Benchmark for α-GeTe (R3m)

Entropy at 300 K: calculated: PET-OMAD-S (machine-learned potential) 87.04 J/(K mol GeTe); PBEsol 89 J/(K mol GeTe) | measured: 89.956 J/(mol K) (standard entropy, 298 K); 91 J/(mol K) (standard entropy, trigonal); 89.2 J/(mol K) (standard entropy, 298 K)
Cohesive energy: calculated: r²SCAN+rVV10 3.33 eV/atom; r²SCAN 3.1 eV/atom; AFQMC on cohesion (with the RPA's size correction) 3.209 eV/atom; PBE 3.17 eV/atom; the RPA on formation and cohesion (on r²SCAN's orbitals) 3.04 eV/atom; the RPA on formation and cohesion (on PBEsol's orbitals) 2.95 eV/atom; AFQMC 3.163 eV/atom; diffusion Monte Carlo on cohesion (with LDA's fixed nodes) 3.06 eV/atom | measured: 589 kJ/mol, or 3.05 eV per atom (heats of formation)
Thermal expansion at 300 K: calculated: r²SCAN+rVV10, quasi-harmonic to first order 13.9 10⁻⁶/K; PBEsol, quasi-harmonic to first order 12.5 10⁻⁶/K; PBEsol 13.55 10⁻⁶/K; r²SCAN+rVV10 14.1 10⁻⁶/K; PET-OMAD-S (machine-learned potential) 11.94 10⁻⁶/K | measured: 23 10⁻⁶/K (298 K)
Young's modulus: calculated: vdW-DF-cx 92.27 GPa; r²SCAN+rVV10 68 GPa; PBE 57.94 GPa; HSE06 64 GPa; PET-OMAD-S (machine-learned potential) 67.17 GPa; RPBE 42.75 GPa; r²SCAN 57 GPa; PBEsol 79.96 GPa; PET-MAD-S 1.6 (machine-learned potential) 57.82 GPa; PW91 57.59 GPa; optB88-vdW 56.69 GPa; LDA 85.41 GPa; PET-OMat-S (machine-learned potential) 47.71 GPa; rVV10 52.66 GPa | measured: 50.9 GPa (resonant ultrasound spectroscopy at room temperature); 58.5 GPa (rhombohedral, ceramic, 300 K, derived from ultrasonic sound velocities)
Lattice constant c: calculated: AM05 10.54 Å; PBE0 11.12 Å; vdW-DF3-opt2 10.73 Å; r²SCAN 11.03 Å; PBEsol 10.46 Å; optB88-vdW 10.99 Å; HSE06 10.94 Å; LDA 10.38 Å; revPBE 11.2 Å; BEEF-vdW 11.54 Å; RPBE 11.36 Å; PBE 10.87 Å; revTPSS 10.65 Å; LAK 12.92 Å | measured: 10.71 Å (rhombohedral)
Poisson's ratio: calculated: PBE 0.204; r²SCAN+rVV10 0.193; vdW-DF-cx 0.219; PW91 0.212; RPBE 0.197; PET-OMAD-S (machine-learned potential) 0.221; LDA 0.198; MACE-MPA-0 (machine-learned potential) 0.292; PET-MAD-S 1.6 (machine-learned potential) 0.189; PBEsol 0.198; r²SCAN 0.197; rVV10 0.237; PET-OMat-S (machine-learned potential) 0.228; optB88-vdW 0.226 | measured: 0.27 (resonant ultrasound spectroscopy at room temperature); 0.25 (rhombohedral, ceramic, 300 K, derived from ultrasonic sound velocities)